Compound & Symmetry & Case & expt. & Theory & Result \\
\hline
ZnIr$_2$Ru(112) slab & I$\bar{4}$m2 & - & - & learned potential, on a structure that it relaxed and DFT didn't & ΔE$_{ads}$ of N* (MLFF energy, MLFF-optimised geometry) -0.56 eV; ΔE$_{ads}$ of O* (MLFF energy, MLFF-optimised geometry) 0.36 eV; difference in adsorption energies E$_{ad}$(N) − E$_{ad}$(O) predicted by an ML potential on its own relaxed structures -0.92 eV \\
Nb$_4$K$_2$Cs$_2$S$_{11}$ & C2 & - & - & r2SCANh & total magnetic moment per atom 0.0 μB/atom \\
diamond cubic Si & - & - & volume 20.02 Å³/atom (diffraction) & GGA-PBE & V/N 20 Å3/atom \\
CuLiRb$_4$O$_4$ & C2/m & - & - & r²SCAN & ΔH$_f$ -1.2 eV atom⁻¹ \\
NbBaO$_3$ & P6$_3$/mmc & - & - & GGA-PBEsol & ΔH$_f$ -2.9 eV atom⁻¹ \\
FeRh4 & I4/m & - & - & r²SCAN & calculated band gap E$_g$ 0.0 eV \\
YScInN3 & P3m1 & - & - & GGA-PBEsol & modulus of rigidity (Hill average) 105.1 GPa; Hill-averaged Young's modulus 265.1 GPa; elastic constant C$_{11}$ 353.7 GPa; elastic constant C$_{12}$ 112.4 GPa; elastic constant C$_{13}$ 97.59 GPa \\
Ni4Sb & C2/c & - & - & r²SCAN & ρ 9.76 g cm⁻³; E$_{coh}$ 4.28 eV atom⁻¹; DOS at the Fermi level 0.895 per eV per atom \\
BaGeF$_6$ & R$\bar{3}$m & - & - & r²SCAN & occupied Ba p-band center -8.51 eV \\
hcp Mg & - & biaxially strained by +1.5% in the (0001) plane, cell otherwise fixed & - & EAM (force field) & strain energy per atom 2.585 meV per atom; average in-plane stress (σ$_{xx}$ + σ$_{yy}$)/2 (tensile > 0) 1.144 GPa \\
Nb$_8$Cu$_2$O$_{21}$ & C2/m & - & - & r2SCAN+rVV10 & ρ 5.91 g cm⁻³; formation energy with respect to competing phases 1 meV per atom; E$_{coh}$ 6.64 eV atom⁻¹ \\
beta-AlGaO$_3$ & - & - & - & r²SCAN & conduction-band effective mass 0.36 m_e \\